Compound	Symmetry	System	observed	Method	Cell volume per atom [Å³/atom]
Ta6Rh5Pt	Immm	-	-	r2SCAN meta-GGA	16
GeBi2Te4	R-3m	R-3m-type order, 40% pairs of dissimilar atoms	GeBi2Te4 (R-3m): volume = 29.61 Å³/atom (diffraction)	rev-vdW-DF2	33
BaYSi4N7	P63mc	-	volume = 11.84 Å³/atom (diffraction)	r2SCAN meta-GGA	12
Ti2Si2PSe	P21/m	-	-	r2SCAN meta-GGA	15